We ran r²SCAN on CsLi₄Cl₅ (Amm2) and found that its net spin moment is 0.00 μB per atom. When TiVN2 (P63/mmc) is calculated with r²SCAN, the net spin moment is 0.00 μB per atom. When NaNi₂FeO₆ (P1) is calculated with r²SCAN (remark: the magnetic order is undecided), the net spin moment is 0.00 μB per atom. We ran r²SCAN on Li4InSbO6 (C2) and found that its net spin moment is 0.00 μB per atom. When In₂(NO₂)Cl₅ (C2) is calculated with rev-vdW-DF2, the net spin moment is 0.00 μB per atom. We ran PBE0 on delta-AlO(OH) (Pmn2₁) and found that its net spin moment is 0.00 μB per atom. When V₅F₁₂ (P2) is calculated with r²SCAN+U, the net spin moment is 0.41 μB per atom. We ran r²SCAN on WCo₂ZnAl₄ (I4/mmm) and found that its net spin moment is 0.00 μB per atom. When NiHPO₄·H₂O (Cmc2₁) is calculated with r²SCAN+U, the net spin moment is 0.00 μB per atom. We ran r²SCAN+D4 on SiH₃(OH) (Cc) and found that its net spin moment is 0.00 μB per atom. When Li₃Zn₂Sn₄ (P6₃/mmc) is calculated with PBE, the net spin moment is 0.00 μB per atom. When Ca₂Ag₉Al₈ (R3̄m) is calculated with r²SCAN, the net spin moment is 0.00 μB per atom. When Rb2FeCl6 (Fm-3m) is calculated with r²SCAN+U+rVV10, the net spin moment is 0.44 μB per atom. When Sr2YTaO6 (I4/m) is calculated with HSE06, the net spin moment is 0.00 μB per atom. We ran r²SCAN on GdRh₃Pb₂ (P3̄m1) and found that its net spin moment is 0.00 μB per atom. When RbNbO₃ (R3m) is calculated with r²SCAN, the net spin moment is 0.00 μB per atom. In experiments on CeGa2 (P6/mmm), the saturation moment per atom is 0.4667 μB. We ran r²SCAN on CeGa₂ (P6/mmm) and found that its net spin moment is 0.35 μB per atom. We ran r²SCAN+U on CsV₂F₇ (C2) and found that its net spin moment is 0.00 μB per atom. We ran r²SCAN+rVV10 on Ni₂ZrS₄ (C2/m) and found that its net spin moment is 0.00 μB per atom. We ran HSE06 on Al₂N₃H₃ (Imm2) and found that its net spin moment is 0.00 μB per atom. When spinel ZnGa₂O₄ is calculated with r²SCAN, the net spin moment is 0.00 μB per atom. We ran r²SCAN on La₃InS₆ (Pnn2) and found that its net spin moment is 0.00 μB per atom. When Ba₂Hg (I4/mmm) is calculated with r²SCAN, the net spin moment is 0.00 μB per atom. When Li2TcSi3 (P63/mmc) is calculated with r²SCAN, the net spin moment is 0.00 μB per atom.